First-principles data

At the r2SCAN shifted to the HSE06 gap + spin-orbit coupling level, W$_3$MoTe$_2$Se$_6$ [#187] shows a refractive index extrapolated to infinite wavelength of 3.65, a high-frequency dielectric constant of 13.3, a refractive index at a wavelength of 589 nm of 4.29, a long-wavelength birefringence of 0.768, a birefringence at 589 nm of 1.166 and a direct absorption edge (α = 1 μm⁻¹) of 1.35 eV.
According to r2SCAN shifted to the HSE06 gap, Li$_2$SrNiH$_8$ [#164] has a refractive index extrapolated to infinite wavelength of 2.00, a high-frequency dielectric constant of 3.99, a refractive index at a wavelength of 589 nm of 2.09, a long-wavelength birefringence of 0.031, a birefringence at 589 nm of 0.007 and a direct absorption edge (α = 1 μm⁻¹) of 3.03 eV.
According to r2SCAN shifted to the HSE06 gap, SrYb(CN$_2$)Cl$_2$ [#8] has a refractive index extrapolated to infinite wavelength of 1.84, a high-frequency dielectric constant of 3.40, a refractive index at a wavelength of 589 nm of 1.90, a long-wavelength birefringence of 0.226, a birefringence at 589 nm of 0.245 and a constringence of 16.
According to r2SCAN shifted to the HSE06 gap, K2Li2ThS4 [C2/m] has a refractive index extrapolated to infinite wavelength of 2.07, a high-frequency dielectric constant of 4.30, a refractive index at a wavelength of 589 nm of 2.16, a long-wavelength birefringence of 0.084, a birefringence at 589 nm of 0.102 and a constringence of 17.
According to r2SCAN shifted to the HSE06 gap, CaYCuS$_3$ [#62] has a refractive index extrapolated to infinite wavelength of 2.57, a high-frequency dielectric constant of 6.61, a refractive index at a wavelength of 589 nm of 2.81, a long-wavelength birefringence of 0.017, a birefringence at 589 nm of 0.103 and a direct absorption edge (α = 1 μm⁻¹) of 2.27 eV.
According to r2SCAN+rVV10 shifted to the HSE06 gap, Ba$_4$OBr$_6$ [#186] has a refractive index extrapolated to infinite wavelength of 1.83, a high-frequency dielectric constant of 3.36, a refractive index at a wavelength of 589 nm of 1.87, a long-wavelength birefringence of 0.005, a birefringence at 589 nm of 0.005 and a constringence of 36.
According to r2SCAN shifted to the HSE06 gap, YTa3O9 [P21/m] has a refractive index extrapolated to infinite wavelength of 2.12, a high-frequency dielectric constant of 4.51, a refractive index at a wavelength of 589 nm of 2.18, a long-wavelength birefringence of 0.076, a birefringence at 589 nm of 0.089 and a constringence of 30.
At the r2SCAN+rVV10 shifted to the HSE06 gap level, C$_2$H$_8$N$_{10}$ [#14] shows a refractive index extrapolated to infinite wavelength of 1.69, a high-frequency dielectric constant of 2.85, a refractive index at a wavelength of 589 nm of 1.71, a long-wavelength birefringence of 0.296, a birefringence at 589 nm of 0.319 and a constringence of 38.
At the r2SCAN shifted to the HSE06 gap level, NASICON-type AgZr$_2$(PO$_4$)$_3$ shows a refractive index extrapolated to infinite wavelength of 1.69, a high-frequency dielectric constant of 2.85, a refractive index at a wavelength of 589 nm of 1.71, a long-wavelength birefringence of 0.029, a birefringence at 589 nm of 0.031 and a constringence of 49.
At the r2SCAN shifted to the HSE06 gap level, Li$_2$CdZnP$_2$ [#160] shows a refractive index extrapolated to infinite wavelength of 2.94, a high-frequency dielectric constant of 8.63, a refractive index at a wavelength of 589 nm of 3.35, a long-wavelength birefringence of 0.033, a birefringence at 589 nm of 0.077 and a direct absorption edge (α = 1 μm⁻¹) of 1.87 eV.
According to r2SCAN+rVV10 shifted to the HSE06 gap, V$_2$O$_5$ [#12] has a refractive index extrapolated to infinite wavelength of 2.27, a high-frequency dielectric constant of 5.17, a refractive index at a wavelength of 589 nm of 2.38, a long-wavelength birefringence of 0.162, a birefringence at 589 nm of 0.168 and a constringence of 15. In experiments on V2O5 (Pmmn), the refractive index is 2.42 and the electronic permittivity is 4.
At the r2SCAN+rVV10 shifted to the HSE06 gap level, C$_5$HBrClN$_3$S [#14] shows a refractive index extrapolated to infinite wavelength of 1.99, a high-frequency dielectric constant of 3.96, a refractive index at a wavelength of 589 nm of 2.11, a long-wavelength birefringence of 0.613, a birefringence at 589 nm of 0.777 and a constringence of 7.8.
According to r2SCAN+rVV10 shifted to the HSE06 gap, K$_5$Cl$_4$F [#139] has a refractive index extrapolated to infinite wavelength of 1.52, a high-frequency dielectric constant of 2.31, a refractive index at a wavelength of 589 nm of 1.53, a long-wavelength birefringence of 0.000, a birefringence at 589 nm of 0.000 and a constringence of 54.
At the r2SCAN+rVV10 shifted to the HSE06 gap level, W(PO$_4$)$_2$ [#164] shows a refractive index extrapolated to infinite wavelength of 2.07, a high-frequency dielectric constant of 4.28, a refractive index at a wavelength of 589 nm of 2.18, a long-wavelength birefringence of 0.018, a birefringence at 589 nm of 0.031 and a constringence of 12.
At the r2SCAN shifted to the HSE06 gap + spin-orbit coupling level, Fr₂ThF₆ [P6̄2m, No. 189] shows a refractive index extrapolated to infinite wavelength of 1.59, a high-frequency dielectric constant of 2.53, a refractive index at a wavelength of 589 nm of 1.60, a long-wavelength birefringence of 0.019, a birefringence at 589 nm of 0.020 and a constringence of 79.
At the r2SCAN+U shifted to the HSE06 gap level, Fe$_{23}$O$_{25}$ [#2] shows a refractive index extrapolated to infinite wavelength of 2.34, a high-frequency dielectric constant of 5.48, a refractive index at a wavelength of 589 nm of 2.36, a long-wavelength birefringence of 0.152, a birefringence at 589 nm of 0.368 and a direct absorption edge (α = 1 μm⁻¹) of 1.63 eV. In experiments on Fe0.92O (alloy, Fm-3m), the electronic permittivity is 10.8 (295 K, infrared reflectivity).
At the r2SCAN+rVV10 shifted to the HSE06 gap level, Cs$_2$SeI$_6$ [#225] shows a refractive index extrapolated to infinite wavelength of 2.71, a high-frequency dielectric constant of 7.37, a refractive index at a wavelength of 589 nm of 3.48, a direct absorption edge (α = 1 μm⁻¹) of 1.66 eV, a calculated absorption edge offset above E$_g$ of 0.29 eV and a direct absorption edge (α = 10 μm⁻¹) of 1.93 eV.
At the r2SCAN+U shifted to the HSE06 gap level, LaCrMoO$_6$ [#163] shows a refractive index extrapolated to infinite wavelength of 2.24, a high-frequency dielectric constant of 5.03, a refractive index at a wavelength of 589 nm of 2.37, a long-wavelength birefringence of 0.103, a birefringence at 589 nm of 0.139 and a constringence of 10.
According to r2SCAN+rVV10 shifted to the HSE06 gap, Na6TlCl8 [Fm-3m] has a refractive index extrapolated to infinite wavelength of 2.00, a high-frequency dielectric constant of 3.99, a refractive index at a wavelength of 589 nm of 1.71, a direct absorption edge (α = 1 μm⁻¹) of 1.02 eV, a calculated absorption edge offset above E$_g$ of 0.32 eV and a direct absorption edge (α = 10 μm⁻¹) of 1.02 eV.
At the r2SCAN+rVV10 shifted to the HSE06 gap level, YIn$_2$PuSe$_4$ [#10] shows a refractive index extrapolated to infinite wavelength of 2.91, a high-frequency dielectric constant of 8.47, a refractive index at a wavelength of 589 nm of 3.21, a long-wavelength birefringence of 0.045, a birefringence at 589 nm of 0.428 and a direct absorption edge (α = 1 μm⁻¹) of 1.72 eV.
According to r2SCAN+rVV10 shifted to the HSE06 gap, BeTe [#166] has a refractive index extrapolated to infinite wavelength of 2.48, a high-frequency dielectric constant of 6.16, a refractive index at a wavelength of 589 nm of 2.62, a long-wavelength birefringence of 0.061, a birefringence at 589 nm of 0.077 and a constringence of 15. In experiments on BeTe (F-43m), the refractive index is 2.65 (at 589 nm) and the electronic permittivity is 6.9.
According to r2SCAN shifted to the HSE06 gap, NdS$_2$ [#14] has a refractive index extrapolated to infinite wavelength of 2.79, a high-frequency dielectric constant of 7.80, a refractive index at a wavelength of 589 nm of 3.07, a long-wavelength birefringence of 0.339, a birefringence at 589 nm of 0.523 and a direct absorption edge (α = 1 μm⁻¹) of 2.56 eV.
According to r2SCAN+rVV10 shifted to the HSE06 gap, C$_9$H$_{16}$O$_5$S [#4] has a refractive index extrapolated to infinite wavelength of 1.63, a high-frequency dielectric constant of 2.65, a refractive index at a wavelength of 589 nm of 1.64, a long-wavelength birefringence of 0.037, a birefringence at 589 nm of 0.039 and a constringence of 62.
At the r2SCAN+U shifted to the HSE06 gap level, BaFe$_2$CmO$_5$ [#123] shows a refractive index extrapolated to infinite wavelength of 2.66, a high-frequency dielectric constant of 7.08, a long-wavelength birefringence of 0.964, a birefringence at 589 nm of 1.778, a direct absorption edge (α = 1 μm⁻¹) of 1.55 eV and a calculated absorption edge offset above E$_g$ of 0.06 eV.